Simulation summary

Q: What does r2SCAN+rVV10 give for Ca5MnBi2N2 in P4/mmm?
A: The maximum local magnetic moment is 3.65 μB, the magnetization is 0.00 T and the min(E_non-FM) − E_FM is -156.9 meV per magnetic atom.

Task: estimate the DFT-r2SCAN result for TiCrGe in P-62m.
Answer: maximum local magnetic moment 2.46 μB, magnetization 0.45 T, abs((N_↑ − N_↓)/(N_↑ + N_↓)) at E_F 6 % and min(E_non-FM) − E_FM 146 meV per magnetic atom

Q: What does r2SCAN+D4 give for molybdenum disulphide in I-42d?
A: The maximum local magnetic moment is 0.76 μB, the magnetization is 0.00 T, the abs((N_↑ − N_↓)/(N_↑ + N_↓)) at E_F is 0.00 % and the min(E_non-FM) − E_FM is -16 meV per magnetic atom.

Task: estimate the DFT-r2SCAN result for tau-boride Ta2Co21B6.
Answer: maximum local magnetic moment 2.11 μB, magnetization 1.01 T, abs((N_↑ − N_↓)/(N_↑ + N_↓)) at E_F 40 % and min(E_non-FM) − E_FM 18 meV per magnetic atom

Q: What does r2SCAN+U+rVV10 give for 2H delafossite cuprous chromite?
A: The maximum local magnetic moment is 2.42 μB, the magnetization is 0.00 T and the min(E_non-FM) − E_FM is -10 meV per magnetic atom.
In experiments on CuCrO2 (R-3m), the ordered moment is 2.8 μB (single crystal, for Cr, 5 K, neutron diffraction).

Q: What does DFT-HSE06 give for BiMn2O6 in P-31m?
A: The maximum local magnetic moment is 2.55 μB and the magnetization is 0.00 T.

Q: What does DFT-r2SCAN give for vanadium disilicide in Cmcm?
A: The maximum local magnetic moment is 0.73 μB, the magnetization is 0.00 T, the abs((N_↑ − N_↓)/(N_↑ + N_↓)) at E_F is 0.00 % and the min(E_non-FM) − E_FM is -19 meV per magnetic atom.

Q: What does r2SCAN+U+rVV10 give for BiMnF6 in P21/m (remark: the magnetic order is undecided)?
A: The maximum local magnetic moment is 3.25 μB, the magnetization is 0.45 T and the min(E_non-FM) − E_FM is 0.0 meV per magnetic atom.

Task: estimate the DFT-r2SCAN result for Ca3Ru in Cmmm (remark: the magnetic order is undecided).
Answer: maximum local magnetic moment 0.07 μB, magnetization 0.01 T, abs((N_↑ − N_↓)/(N_↑ + N_↓)) at E_F 19 % and min(E_non-FM) − E_FM 0.0 meV per magnetic atom

Task: estimate the DFT-r2SCAN result for Ca2CoTaO6 in P21/m.
Answer: maximum local magnetic moment 2.88 μB, magnetization 0.00 T and min(E_non-FM) − E_FM -171 meV per magnetic atom

Q: What does DFT-r2SCAN give for GdAuZn2 in Cmcm?
A: The maximum local magnetic moment is 7.17 μB, the magnetization is 1.17 T, the abs((N_↑ − N_↓)/(N_↑ + N_↓)) at E_F is 6 % and the min(E_non-FM) − E_FM is 23 meV per magnetic atom.

Q: What does DFT-r2SCAN give for NiIrO4 in Cmmm?
A: The maximum local magnetic moment is 1.47 μB, the magnetization is 0.00 T, the abs((N_↑ − N_↓)/(N_↑ + N_↓)) at E_F is 0.00 % and the min(E_non-FM) − E_FM is -16 meV per magnetic atom.

Task: estimate the r2SCAN+U result for MgNiSiO4 in Imma.
Answer: maximum local magnetic moment 1.69 μB, magnetization 0.00 T and min(E_non-FM) − E_FM -7 meV per magnetic atom

Task: estimate the DFT-r2SCAN result for Ba2Mn2Ni5ZnGe2As2 in I4/mmm.
Answer: maximum local magnetic moment 3.89 μB, magnetization 0.00 T, abs((N_↑ − N_↓)/(N_↑ + N_↓)) at E_F 0.00 % and min(E_non-FM) − E_FM -409 meV per magnetic atom

Q: What does r2SCAN+U give for LiBa4MnW2O12 in P3m1 (remark: the magnetic order is undecided)?
A: The maximum local magnetic moment is 4.14 μB, the magnetization is 0.00 T and the min(E_non-FM) − E_FM is -2 meV per magnetic atom.

Task: estimate the DFT-r2SCAN result for Tl3MoF6 in I4/m (remark: the magnetic order is undecided).
Answer: maximum local magnetic moment 1.70 μB, magnetization 0.18 T and min(E_non-FM) − E_FM 0.0 meV per magnetic atom

Task: estimate the DFT-r2SCAN result for GdZnSbO in P4/nmm.
Answer: maximum local magnetic moment 6.86 μB, magnetization 0.00 T and min(E_non-FM) − E_FM -6 meV per magnetic atom

Task: estimate the r2SCAN+U+rVV10 result for Zn2MnSnO6 in P1.
Answer: maximum local magnetic moment 2.64 μB, magnetization 0.00 T and min(E_non-FM) − E_FM -3 meV per magnetic atom

Task: estimate the DFT-r2SCAN result for Mn20Al3C6 in Fm-3m.
Answer: maximum local magnetic moment 3.01 μB, magnetization 0.00 T, abs((N_↑ − N_↓)/(N_↑ + N_↓)) at E_F 0.00 % and min(E_non-FM) − E_FM -80 meV per magnetic atom

Task: estimate the DFT-r2SCAN result for Fe2PdPt in P4/mmm.
Answer: maximum local magnetic moment 3.29 μB, magnetization 1.50 T, abs((N_↑ − N_↓)/(N_↑ + N_↓)) at E_F 63 % and min(E_non-FM) − E_FM 59 meV per magnetic atom

Task: estimate the DFT-r2SCAN result for Cu2TiO4 in I4/mmm.
Answer: maximum local magnetic moment 0.49 μB, magnetization 0.00 T, abs((N_↑ − N_↓)/(N_↑ + N_↓)) at E_F 0.00 % and min(E_non-FM) − E_FM -44 meV per magnetic atom

Task: estimate the DFT-HSE06 result for MnTaO4 in P2/c.
Answer: maximum local magnetic moment 3.31 μB, magnetization 0.00 T and min(E_non-FM) − E_FM -2 meV per magnetic atom

Task: estimate the DFT-r2SCAN result for MnCoAl2 in P4/mmm.
Answer: maximum local magnetic moment 2.90 μB, magnetization 0.60 T, abs((N_↑ − N_↓)/(N_↑ + N_↓)) at E_F 10 % and min(E_non-FM) − E_FM 58 meV per magnetic atom

Task: estimate the r2SCAN+U result for ZnPdV2O6 in C2/m (remark: the magnetic order is undecided).
Answer: maximum local magnetic moment 0.87 μB, magnetization 0.21 T, abs((N_↑ − N_↓)/(N_↑ + N_↓)) at E_F 43 % and min(E_non-FM) − E_FM 0.0 meV per magnetic atom